First-principles data

At the hybrid DFT (HSE06) level, w-boron nitride (space group P6<sub>3</sub>mc) shows a computed minimum vertical gap between the valence and conduction bands of 9.95 eV and a computed energy gap including spin-orbit interaction of 6.53 eV. As measured, BN (hexagonal layered, P63/mmc) has a smallest direct gap of 6.36 eV (film, 300 K, photocurrent excitation spectroscopy). As measured, BN (hexagonal, P63/mmc) has a band gap of 5.8 eV (direct).

According to r2SCAN+U+rVV10, rhombohedral Ag<sub>2</sub>MnSnBr<sub>6</sub> (space group R-3) has a hole effective mass in the ab plane of 2.5 mₑ and a hole effective mass along the c axis of 2.3 mₑ.

According to r2SCAN+rVV10, InTaSe2 (space group P-6m2) has a shear modulus G of 25 GPa and a Young's modulus E of 64 GPa.

According to r2SCAN with HSE06 band edges, a lanthanum vacancy defect (Vac<sub>La</sub>) in tetragonal lanthanum copper oxysulfide (space group P4/nmm) (in the growth that favours it most) (remark: further charges may be stable) has an energy of defect formation with the Fermi level at the gap centre of 0.99 eV.

According to DFT (r2SCAN), ErS on a c-BN(110) substrate has an interface energy of 2.31 J/m².

At the DFT (r2SCAN) level, orthorhombic TiPtSi (space group Pnma) shows an average net Bader charge per Ti atom of 1.46 e, an average net Bader charge per Pt atom of -1.72 e and an average net Bader charge per Si atom of 0.26 e.

At the r2SCAN+D4 level, monoclinic Dy<sub>2</sub>ScAlTeSe<sub>5</sub> (space group Cm) shows a lowest optical phonon frequency of 64 cm-1, a top of the phonon spectrum at Γ with the LO–TO correction applied of 347 cm-1, a total width of the hyperbolic bands of 195 cm-1 and a frequency of the softest polar mode of 70 cm-1.

According to r2SCAN+rVV10 with HSE06 band edges, Te on Sb's site in orthorhombic BiSbSe3 (space group Pnma) has a FWHM at 300 K of the luminescence from hole capture by a centre of charge -1 of 0.30 eV.

According to r2SCAN+rVV10, tetragonal HoAgTe<sub>2</sub> (space group P-42<sub>1</sub>m) has a u<sub>rms</sub> of Ag along c at 298 K of 0.159 Å, a square root of the mean-square displacement (MSD) of Ag along an axis normal to c at 298 K of 0.157 Å, a u<sub>rms</sub> of Ho along c at 298 K of 0.105 Å, a square root of the mean-square displacement (MSD) of Ho along an axis normal to c at 298 K of 0.106 Å, a u<sub>rms</sub> of Te along c at 298 K of 0.107 Å and a square root of the mean-square displacement (MSD) of Te along an axis normal to c at 298 K of 0.109 Å.

At the DFT (r2SCAN) level, orthorhombic SrHf<sub>2</sub>F<sub>11</sub> (space group Ibam) shows an electronic density of states at the Fermi level N(E<sub>F</sub>) of 0.77 per eV per atom.

According to DFT-PBEsol, orthorhombic NbHf<sub>3</sub>C<sub>4</sub> (space group Pmmm) has a θ<sub>D</sub> from the mean sound velocity of 597.5 K.

According to DFT (LDA), triclinic W<sub>2</sub>Mo<sub>2</sub>SeS<sub>7</sub> (space group P1) (remark: doubtful: it includes the strain energy of another functional's geometry) has a formation energy from the elements of -1.00 eV/atom.

According to r2SCAN+rVV10, monoclinic Ba<sub>2</sub>(H<sub>2</sub>PO<sub>3</sub>)<sub>2</sub>(C<sub>2</sub>O<sub>4</sub>) (space group C2/c) has a formation energy from the elements of -1.97 eV/atom.

At the hybrid DFT (HSE06) level, an oxygen vacancy defect neighboring nitrogen on the oxygen site (Vac<sub>O</sub>–N<sub>O</sub>) in monoclinic IGZO (space group P2/m) (an ordered alloy) (remark: the host may rearrange around N_O–v_O(+4); N_O–v_O(+4) may not be converged) shows a metastable ε(5+/4+) − E<sub>v</sub> of 0.22 eV, a metastable E<sub>c</sub> − ε(5+/4+) of 2.76 eV, a metastable ε(4+/3+) − E<sub>v</sub> of 1.05 eV and a metastable E<sub>c</sub> − ε(4+/3+) of 1.94 eV.

At the r2SCAN+rVV10 level, monoclinic TlLaGeS<sub>4</sub> (space group P2<sub>1</sub>/m) shows a number of 6s electrons per thallium atom in filled states of 1.9, a barycentre of the filled part of the Tl 6s band referenced to the valence band edge E<sub>v</sub> of -3.68 eV, a number of 6p electrons per thallium atom in filled states of 0.8, a number of 5d electrons per lanthanum atom in filled states of 1.7, a number of 4f electrons per lanthanum atom in filled states of 0.2 and a barycentre of the filled part of the La 4f band referenced to the valence band edge E<sub>v</sub> of -1.27 eV.

According to r2SCAN shifted to the HSE06 gap, monoclinic Cs<sub>2</sub>Ba<sub>2</sub>PuO<sub>6</sub> (space group C2/m) has a computed offset of the absorption onset above the band gap of 0.00 eV, an absorption threshold for vertical transitions at α = 10 μm⁻¹ of 4.15 eV, an α at 589 nm (direct transitions only) of 0.00 per μm and an ideal solar cell efficiency η (thickness L = 0.5 μm, direct absorption) of 3.7 %.

According to hybrid DFT (HSE06), hole carriers in tetragonal TmBi<sub>2</sub>O<sub>4</sub>I (space group P4/mmm) has a thermoelectric power at 300 K and a carrier density of 1e+18 cm⁻³ of 597 μV K⁻¹, a thermoelectric power at 300 K and a carrier density of 1e+19 cm⁻³ of 399 μV K⁻¹, a thermoelectric power at 300 K and a carrier density of 1e+20 cm⁻³ of 202 μV K⁻¹ and a thermoelectric power at 300 K and a carrier density of 1e+21 cm⁻³ of 46 μV K⁻¹.

At the a learned potential level, a-SiTaON (23.9 at.% Si, 10.8 at.% Ta, 46.4 at.% O and 18.9 at.% N) shows a density (d) of 4.206 g/cm3, a number density (ρ<sub>N</sub>) of 69.842 atoms/nm³ and a mean cation coordination number of 4.317.

According to DFT (r2SCAN), monoclinic AlTi<sub>2</sub>O<sub>5</sub> (space group C2/m) (no spin) has a crystal density of 3.89 g/cm3 and a cohesive energy of 6.63 eV/atom.

According to DFT (r2SCAN), hexagonal CsSc<sub>4</sub>SbS<sub>4</sub> (space group P-6m2) has a net magnetic moment μ of 0.00 Bohr magnetons per atom.

At the r2SCAN+U level, monoclinic Mo<sub>4</sub>O<sub>11</sub> (space group Cc) shows a net magnetic moment μ of 0.03 Bohr magnetons per atom.

At the r2SCAN + spin-orbit coupling level, Bi2F7 (space group P21/m) shows a r2SCAN-calculated gap including spin-orbit effects of 2.04 eV.

According to DFT (r2SCAN), rhombohedral CaMg<sub>2</sub>Zn<sub>2</sub>Ga<sub>2</sub> (space group R-3m) has a shear modulus G of 44.3 GPa, a Young's modulus E of 104 GPa, a Poisson's coefficient ν of 0.18, a crystal density of 4.25 g/cm3, a bulk modulus (K) of 52.3 GPa and an A<sub>U</sub> of 0.35.

At the r2SCAN+rVV10 level, rhombohedral Sc<sub>7</sub>BBr<sub>12</sub> (space group R-3) shows an energy above the ground-state hull of 0.0 meV/atom, a cohesive energy of 4.42 eV/atom and a crystal density of 4.25 g/cm3.